Crystal  Space group  Method  Remark  Formation energy [eV per atom]  measured
HfZrSi4C6  Cm, #8  LAK  doubtful: it includes the strain energy of another functional's geometry  -0.1  -
Heusler HfCo2Sn  -  vdW-DF-cx  -  -0.4  -
Hf2Co  Fd-3m  r²SCAN  -  -0.2  -
TaAg  P4/mmm, #123  PET-OMat-S (machine-learned potential)  -  0.4  -
Cd2ZnBr6  P-31m, #162  r²SCAN  -  -1.0  -
Y5Ru4Rh  P4/mmm, #123  r²SCAN  -  -0.4  -
AcCuPuO6  C2, #5  r2SCAN+U  -  -2.5  -
RbYTe2  P6_3/mmc, #194  r2SCAN+rVV10  -  -1.7  -
TaW3SSe7  P3m1, #156  r2SCAN+D3(BJ)  -  -0.7  -
MgPb2ZnS4  I-4, #82  GGA-PBEsol  -  -0.7  -
MnWMoO6  Pc  r2SCAN+U  -  -2.1  -
ordered Ti0.5Zr0.5Zn  P4/mmm, #123  r²SCAN  -  -0.3  -
Li4IrAgSn2  P-4m2, #115  r²SCAN  -  -0.4  -
platinum(II) sulfide  P4_2/mmc, #131  r²SCAN  -  -0.6  formation enthalpy = -81.6 kJ/mol (cooperite)
Sr8PdIn2  C2/m, #12  r²SCAN  -  -0.3  -
MgXe2  P4/nmm  r2SCAN+rVV10  -  0.2  -
LuCuS2  P-42_1m, #113  r²SCAN  -  -1.5  -
Ba3Sr2SnS6  C2, #5  DFT-LDA  doubtful: it includes the strain energy of another functional's geometry  -2.1  -
FeSnSbO6  P-31c, #163  r2SCAN+U  -  -1.7  -
Ni4Cu5Al3  P3m1  GGA-PBEsol  -  -0.3  -
Zr5Co4Ni  P4/mmm, #123  r²SCAN  -  -0.3  -
Ca2Nb2SnGe  Cmcm, #63  r²SCAN  -  -0.4  -
Pd2AgB  R-3m, #166  r²SCAN  -  -0.1  -
Sc3InS6  I41/amd  HSE  -  -1.8  -
rock-salt calcium sulfide  Fm-3m, #225  vdW-DF-cx  -  -2.3  formation enthalpy = -480 kJ/mol (298 K)
SrCeAuTeSe2  C2/m, #12  r2SCAN+rVV10  -  -1.6  -
copper manganite  I4_1/amd, #141  r²SCAN  -  -1.7  -
TiV  P2_1/m, #11  r²SCAN  -  0.0  -
MnCo2Al4  I4/mmm, #139  r²SCAN  -  -0.4  -
Zr4C2BiAs  P-6m2  r²SCAN  -  -1.0  -
Ca3PdGa3Ge2  P-62m, #189  r²SCAN  -  -0.7  -
CoAlSi  Aea2, #41  r²SCAN  -  -0.4  -